First-principles data

1. MgScV2O6 in P1, #1: r²SCAN+U fit to orders, Monte Carlo Curie temperature from energy mapping 95 K
2. Na2ZnSiS4 in Pc, #7: HSEsol calculated minimum direct band gap 4.50 eV, ρ_calc 2.52 g/cm^3, E_hull (compound itself excluded from the hull) 26 meV atom⁻¹
3. KSrCrF6 in P63, #173: r²SCAN+U ρ_calc 4.00 g/cm^3, E_hull (compound itself excluded from the hull) 32 meV atom⁻¹
4. Gd3O4F in I-4m2, #119: r2SCAN mean atomic volume 16.1 Å3/atom
5. NbTi3Si3Ge in Pm, #6: LAK calculated band-gap energy 0.00 eV
6. Sm3Tl5 in Cmmm: r2SCAN formation enthalpy -0.43 eV atom⁻¹
7. Na3Nb2O2(PO4)3 in Cc, #9: r2SCAN formation enthalpy -2.58 eV atom⁻¹
8. breithauptite (NiSb) in P63/mmc: LAK near-Fermi-level density of states (DOS, window half-width ≈ 0.2 eV) 0.462 states/eV per atom, Fermi-surface average of vF 6.511 10⁵ m/s
9. Pb2I3Br in R3m: r²SCAN+rVV10 mean atomic volume 40.1 Å3/atom
10. LiCaSi in Immm: r2SCAN magnetic moment 0.14 μB per atom
11. rhombohedral barium titanate: PBEsol, harmonic lowest zone-centre optic phonon wavenumber calculated with PBEsol (negative when imaginary) 164 cm⁻¹, PBEsol maximum zone-center phonon frequency without the nonanalytic term 517 cm⁻¹, min ωph(q) over cell-doubling q (PBEsol, < 0 if imaginary) 101 cm⁻¹, largest imaginary phonon frequency from PBEsol (shown as negative, 0 if none) 0 cm⁻¹, ω_max (PBEsol phonons) 769 cm⁻¹, mean vibrational frequency calculated with the PBEsol functional 312 cm⁻¹ [experiment: highest zone-centre phonon = 522 cm⁻¹ (single crystal, Raman scattering)]
12. PSCl2F in Pnma, #62: r²SCAN+rVV10 magnetic moment 0.00 μB per atom